| compound | space group | system | theory | remark | result | expt. |
|---|---|---|---|---|---|---|
| alumina | P6$_{3}$/mmc, No. 194 | at a pressure of 8 GPa | DFT (PBEsol) | - | lowest Γ-point phonon frequency excluding acoustic modes (imaginary reported as negative) 158.6 1/cm; mean phonon thermal conductivity κ$_{ph}$ at a temperature of 300 K 22.71 W/(m K); phonon thermal conductivity κ$_{ph}$ in the plane normal to c at room temperature 22.08 W/(m K); lattice thermal conductivity parallel to c (300 K) 23.98 W/(m K); direction-averaged lattice contribution to the thermal conductivity at room temperature with every element isotopically pure 22.74 W/(m K) | Al2O3 (corundum, R-3c) at ambient pressure: thermal conductivity = 0.3 W/(cm K) (in the basal plane, 298 K); Al2O3 (sapphire, R-3c) at ambient pressure: thermal conductivity = 40 W/(m K) (single crystal, along c, 298 K); Al2O3 (α, R-3c) at ambient pressure: thermal conductivity = 36 W/(m K) (300 K) |
| B27-titanium monoboride | - | - | DFT (PBEsol) | - | volume per atom 10.4 Å³/atom | volume = 10.67 Å³/atom (diffraction) |
| AgCu$_{3}$ | P4/mmm, No. 123 | - | DFT (r2SCAN) | - | L* value 86; color coordinate a* 3; b* 8; chroma (C*$_{ab}$) 8 | - |
| EuYBiAuO6 | P-1 | - | DFT (r2SCAN) | - | G-modulus 27 GPa; Young's modulus 75 GPa | - |
| AgCs$_{2}$As | Cmcm, No. 63 | under biaxial strain of +4.5% in the (001) plane, other dimensions fixed | HISS+SOC | - | calculated minimum direct band gap 1.632 eV | - |
| RuCr$_{4}$ | I4/m, No. 87 | biaxial ε$_{∥}$ = +2%, (001) plane | revTPSS | - | D(E) averaged from about 0.2 eV below to about 0.2 eV above E$_{F}$ 1.175 states/eV per atom | - |
| PtSiS | Pbca, No. 61 | - | DFT (r2SCAN) | - | hull distance 5 meV per atom; cohesive energy 5.26 eV atom⁻¹; crystal density 8.50 g/cc; formation energy with SOC -0.810 eV atom⁻¹ | - |
| TiGa$_{4}$O$_{8}$ | C2/m, No. 12 | Al$_{\mathrm{Ti}}$ defect, at the allowed chemical potentials that minimize its formation energy | r2SCAN with HSE06 band edges | further charges may be stable | formation energy E$_{f}$ of the defect with charge -1 for a Fermi level at the top of the valence band 2.71 eV | - |
| RhSbF$_{6}$ | Fm$\bar{3}$m, No. 225 | - | r2SCAN shifted to the HSE06 gap | - | static index of refraction (electronic only) 1.99; electronic part of the relative permittivity (ε$_{el}$) 3.95; index of refraction at 589 nm 2.20; Abbe's number 5.1; direct absorption onset at α = 1 μm⁻¹ 2.98 eV; calculated excess of the optical onset over the energy gap 0.01 eV | - |
| h-boron nitride | P6$_{3}$/mmc, No. 194 | V$_{\mathrm{B}}$ defect | DFT (r2SCAN) | v_B(-3) may not be converged; v_B can rearrange into a lower defect | (2−/3−) level relative to the valence band maximum 4.32 eV | - |
| NbCo2As3 | Pmn21 | - | r2SCAN+rVV10 | - | formation energy per atom -0.41 eV atom⁻¹ | - |
| Ir$_{4}$WTi$_{5}$ | P4/mmm, No. 123 | - | DFT (PBEsol) | - | D(E) averaged from about 0.2 eV below to about 0.2 eV above E$_{F}$ 0.956 states/eV per atom | - |
| CdPbSe$_{2}$ | Pmc2$_{1}$, No. 26 | - | DFT (LDA) | doubtful: it includes the strain energy of another functional's geometry | formation energy per atom -0.38 eV atom⁻¹ | - |
| Os$_{3}$CoSi$_{4}$ (0001) | R3, No. 146 | - | DFT (r2SCAN) | - | surface energy γ 2.17 J/m² | - |
| V2CrSi | Ama2 | - | DFT (r2SCAN) | - | total magnetic moment per atom 0.00 Bohr magnetons per atom | - |
| AlAgSiSe$_{4}$ | I$\bar{4}$, No. 82 | - | r2SCAN and r2SCAN+rVV10 | signs depend on the cell's orientation | linear electrooptic coefficient r41 (ionic term) -0.99 pm/V; linear electrooptic coefficient r63 (ionic term) -0.49 pm/V; linear electrooptic coefficient r51 (ionic term) 0.07 pm/V; linear electrooptic coefficient r13 (ionic term) 0.05 pm/V | - |
| Mg$_{3}$O$_{7}$C$_{2}$ | I$\bar{4}$2m, No. 121 | - | DFT (r2SCAN) | - | hull distance 103 meV per atom; cohesive energy 5.59 eV atom⁻¹; crystal density 2.20 g/cc | - |
| Al$_{5}$N$_{3}$PAs | R3m, No. 160 | - | DFT (r2SCAN) | - | crystal density 3.304 g/cc; average distance from each atom to its closest neighbor 2.022 angstrom; length of lattice vector a 3.384 angstrom; c-axis lattice parameter 43.00 angstrom; average distance from the Al site to its first coordination shell 2.072 angstrom | - |
| HfTi4Mn5 | P4/mmm | - | DFT (r2SCAN) | - | number of 5d electrons per hafnium atom in filled states 3.3; mean energy of the filled hafnium 5d states measured from the Fermi level -2.04 eV; number of 3d electrons per titanium atom in filled states 3.0; mean energy of the filled titanium 3d states measured from the Fermi level -1.70 eV; number of 3d electrons per manganese atom in filled states 5.8; mean energy of the filled manganese 3d states measured from the Fermi level -2.15 eV | - |
| SrScNiAs2 | I-4m2 | - | r2SCAN+rVV10 | - | D(E) averaged from about 0.2 eV below to about 0.2 eV above E$_{F}$ 0.630 states/eV per atom | - |
| Ca4CmO(BO3)3 | Cm | - | DFT (r2SCAN) | - | CBM effective mass 2.90 m₀ | - |
| TiNi2Al5 | I4/mmm | - | r2SCAN+rVV10 | - | formation energy per atom -0.57 eV atom⁻¹ | - |
| NbTiAg2S4 | P6_3/mmc, no. 194 | - | r2SCAN+rVV10 | the magnetic order is undecided | largest atom-resolved magnetic moment 0.24 μB; μ_0M_s 0.00 T; Fermi-level spin polarization magnitude 0.00 %; energy by which FM order is favored over the best competing order -3 meV per magnetic atom | - |
| CaGeO3 | R-3 | - | DFT (PBEsol) | - | ε(0) 12.3 | CaGeO3 (perovskite, Pnma): static permittivity = 25 (approximate, decompressed high-pressure phase, infrared reflectivity) |